Computed values

The (100) surface of Sr2MnO3Cl (P4/nmm) (5.8 Å film) was studied in DFT-HSE06, where its computed energy gap equals 1.49 eV.

The (001) surface of V2C (Pbcn) (ending in V over C) was studied in DFT-r2SCAN, where its E_vac − E_F equals 3.33 eV.

SnSi5 (R32, No. 155) (with the lattice vectors of GeSi5) was studied in DFT-r2SCAN, where its elastic modulus C33 equals 243.6 GPa, its elastic modulus C44 equals 43.85 GPa, its ν_H equals 0.276, its longitudinal wave velocity of the polycrystalline aggregate equals 7.394 km s⁻¹, its transverse acoustic velocity v_T in polycrystalline form equals 4.112 km s⁻¹ and its Θ_D (elastic) equals 498.3 K.

A neutral O interstitial in K3CrO8 (I-42m) (24-atom cell) was studied in DFT-r2SCAN, where its computed largest energy gap near the Fermi level equals 2.141 eV and its computed occupied-unoccupied gap equals 2.141 eV.

C40 VSi2 was studied in BLYP, where its longitudinal sound speed equals 8.38 km s⁻¹, its speed of sound (shear) equals 5.31 km s⁻¹ and its Debye temp. equals 731 K. As measured, VSi2 (P6422) has a longitudinal speed of sound of 8.76 km/s (by ultrasonic measurement), a transverse speed of sound of 5.54 km/s (by ultrasonic measurement) and a Debye temperature of 660 K (calorimetric, low-temperature specific heat).

tetragonal BaGd2Mn2O7 (P42/mnm, No. 136) was studied in r²SCAN+U, where its net spin moment equals 0.00 μB/atom.

Within DFT-r2SCAN, MnIr3 (Pmmn, No. 59) is found to have an abs(m_spin) on Mn (SOC) of 3.39 μB.

Within DFT-r2SCAN, the (21-31) surface of TmFe3Si2 (P6/mmm, No. 191) is found to have an E_vac − E_F of 3.93 eV.

Within r²SCAN with HSE06 band edges, Sb on Mo's site in MoO3 (P63/m) is found to have a zero-phonon line energy E_ZPL for capture of a hole by the defect with charge -1 of 2.68 eV, a relaxation energy for hole capture in charge state -1 of 1.32 eV, a mean energy of the phonons coupled to hole capture by a centre of charge -1 of 61 meV, a lower bound on the Huang–Rhys factor S for hole capture in charge state -1 of 21.5, a classical barrier for nonradiative hole capture in charge state -1 of 0.35 eV and a luminescence peak if a centre of charge -1 captures a hole radiatively of 1.36 eV.

Ag2Cu3Zn (P4/mmm) was studied in optB88-vdW, where its lowest zone-center optical phonon frequency (negative if imaginary) equals 67.51 cm^-1.

Within DFT-HSE06, BeAl2SiN4 (C2221) is found to have a computed E_g^dir of 5.85 eV.

Sb vacancy in half-Heusler HfCoSb (F-43m) (in the growth that favours it most) was studied in r²SCAN with HSE06 band edges, where its formation energy with the Fermi level at midgap equals 4.78 eV.

VZn7 (Fm-3m) was studied in DFT-r2SCAN, where its normalized volume derivative of the magnetic moment, (V/M)(dM/dV) equals 4.58 and its bulk modulus of elasticity equals 85.6 GPa.

Va_Cd^{0} in ordered Mg0.5Cd0.25Zn0.25Te (I-42m, No. 121) (32-atom supercell) was studied in DFT-r2SCAN (remark: doubtful: the moment doesn't fit the electron count, so bands are partly filled on this k-mesh), where its M_tot per cell equals 1.735 μB and its highest spin moment of any atom equals 0.258 μB.

Within r²SCAN shifted to the HSE06 gap, Tl2AgGaF6 (Fm-3m, No. 225) is found to have a refractive index n (λ → ∞) of 1.75, an optical dielectric constant of 3.06, an index of refraction at 589 nm of 1.78, a V-number of 39, a threshold energy for direct absorption of 1 per micrometer of 5.24 eV and a computed absorption edge offset above E_g of 0.67 eV.

YNb3S6 (P6322, No. 182) was studied in r²SCAN+rVV10, where its volume per atom equals 20.0 Å^3/atom.

Within DFT-r2SCAN, La2Mg3Ni2Al (Cm, No. 8) is found to have an average net Bader charge per La atom of 1.06 e, an average net Bader charge per Mg atom of 1.15 e, an average net Bader charge per Ni atom of -2.60 e and an average net Bader charge per Al atom of -0.12 e.

Within DFT-PBEsol, the (100) surface of perovskite SrIrO3 (Pnma) (11.2 Å film) (remark: doubtful: the cells may differ in a second way, such as a distortion that only some of them made, so their differences needn't come from the stated change) is found to have an E_vac − E_F of 5.04 eV. Experiment gives SrIrO3 (orthorhombic perovskite, Pnma) a work function of 5.3 eV (film, XPS secondary electron cut-off).

GaB4As3Sb2 (R3m, No. 160) was studied in rVV10 (remark: doubtful: it includes the strain energy of another functional's geometry), where its formation energy from the elements equals 0.25 eV per atom.

Pn-3m Ag2O (110)/P212121 Ag2SiO3 (001) was studied in r²SCAN+rVV10 with HSE06 band edges, where its valence band offset E_v(film) − E_v(substrate) equals 0.79 eV and its conduction band offset E_c(film) − E_c(substrate) equals -0.20 eV.

Within DFT-r2SCAN, Y3O4Cl (Cmcm, No. 63) (T = 300 K) is found to have a frequency below which phonons contribute 50% of κ_L of 98 cm^-1 and a frequency below which phonons contribute 90% of κ_L of 333 cm^-1.

Within r²SCAN+U, AgNiRhF6 (P42nm) is found to have a volume per atom of 13.1 Å^3/atom.

Within DFT-r2SCAN, CaSnO3 (Cmcm, No. 63) is found to have a volume per atom of 12.2 Å^3/atom. As measured, CaSnO3 (Pm-3m) has a volume of 10.97 Å³/atom (diffraction).

Ca2NiN2 (I4/mmm, No. 139) (T = 600 K) was studied in DFT-r2SCAN, where its lattice thermal conductivity (k_L) equals 6.7 W/(m K), its isotopically pure κ_ph equals 6.9 W/(m K), its κ_lat (grain size 100 nm) equals 5.3 W/(m K), its thermal diffusivity of the lattice equals 2.6 mm²/s, its C_V/V equals 2.56 MJ/(m³ K) and its C_v-weighted anharmonic phonon linewidth as % of frequency equals 2.8.

Within DFT-r2SCAN, Fe2Pt2NiAuCu2 (P-4m2, No. 115) (SL with (m, n) = (1, 1)) is found to have a volumetric mass density of 13.72 g/cm³, a ⟨d_NN⟩ of 2.599 Å, a length of lattice vector a of 3.864 Å, a unit-cell edge length c of 7.171 Å, a mean bond length at the Au site for 12-fold coordination of 2.709 Å and a mean bond length at the Ni site for 12-fold coordination of 2.627 Å.

Within HSE06 with spin–orbit coupling, conduction electrons in Ca3Ga5 (Cmcm, No. 63) is found to have a S at carrier concentration 1e+18 cm⁻³ and T = 600 K of 12 uV/K, a S at carrier concentration 1e+19 cm⁻³ and T = 600 K of 12 uV/K and a S at carrier concentration 1e+20 cm⁻³ and T = 600 K of 13 uV/K.

Within DFT-r2SCAN, LaPt3Ga2 (P6/mmm, No. 191) is found to have a hyperbolic bandwidth of 0.00 eV and an average interband dielectric loss factor ε″ over the 800–2500 nm band of 29.

Within optB86b-vdW, Mg_Sn in L12 Pd3Sn (Pm-3m, No. 221) (1-in-8 replacement) is found to have a highest spin moment of any atom of 0.000 μB.

Va_O in stillwellite-type BaBPO5 (3b: 0.96, 0, 1/6) was studied in DD-RSH-CAM (remark: further charges may be stable), where its (0/2+) thermodynamic transition level above the valence band edge equals 5.53 eV and its (0/2+) thermodynamic transition level below the conduction band edge equals 4.45 eV.

tetragonal CsPb2Cl5 was studied in r²SCAN+rVV10, where its effective mass of electrons in the (001) plane equals 0.51 mₑ and its electron effective mass m_e* along the c direction equals 17 mₑ.

Within DFT-r2SCAN, Tm4Rh7Ge6 (Im-3m, No. 229) is found to have an interband imaginary permittivity ε″ at 0.5 eV of 48, an interband imaginary permittivity ε″ at 0.75 eV of 31, an interband imaginary permittivity ε″ at 1 eV of 17, an interband imaginary permittivity ε″ at 1.25 eV of 15, an interband imaginary permittivity ε″ at 1.5 eV of 19 and an interband imaginary permittivity ε″ at 2 eV of 29.

Within DFT-r2SCAN, ScRh4CuGa2 (P4/mmm, No. 123) is found to have an interband imaginary permittivity ε″ at 3 eV of 14 and an interband imaginary permittivity ε″ at 5 eV of 9.6.